First-principles data

FePtO4 [Cmmm]
functional: r²SCAN+U
real permittivity ε′ at 633 nm: 6.1
imaginary part of the dielectric function at 633 nm: 2.8

alpha-O5V2 [Pmmn], +3% isotropic strain within the (100) plane
functional: r2SCAN
remark: doubtful: two programs disagree under PBEsol
unit-cell edge length c: 4.508 Å
minimum first-shell distance around V: 1.572 Å
experiment: O5V2 (Pmmn): c = 4.33 Å (12 K, X-ray powder diffraction, on the paper's own axes)

ThNiCd [Cmcm]
functional: r2SCAN
real permittivity ε′ at 633 nm: -4.1
imaginary part of the dielectric function at 633 nm: 25

Cd2K2OSe2 [C2/m]
functional: sX-LDA
calculated band gap: 2.1 eV

AlBaGaPo4 [I222]
functional: r2SCAN
mean atomic volume: 39 Å^3/atom

FeLiO6Se2 [I-42d]
functional: r²SCAN+U and HSE06
C11: 116 GPa
C12: 20.9 GPa
C13: 17.2 GPa
C33: 76.2 GPa
C44: 23.1 GPa
C66: 10.2 GPa

Mn2TaAl [Fm-3m], (110) surface, ending in Mn2TaAl over Mn2TaAl
functional: r2SCAN
WF: 4.5 eV

O3SnSr [C2/c]
functional: r2SCAN
hull distance: 116 meV atom⁻¹
energy of cohesion: 5.08 eV atom⁻¹
density: 5.55 g cm⁻³
energy of formation including the spin-orbit interaction: -2.361 eV atom⁻¹
experiment: O3SnSr (perovskite, Pnma): density = 6.434 g/cm³ (from unit-cell volume)